crystal; space group; system; method; V/N [Å³/atom]; experiment
TaW; P4/nmm; (2+2) SL; EAM (force field); 17; -
YRh2; Fd-3m; -; PET-OMAD-S (machine-learned potential); 17; volume 17.29 Å³/atom (diffraction)
Mo2NH; I41/amd; -; PBEsol; 9; -
ZrTiW2N4; I-4m2; -; PBEsol; 10; -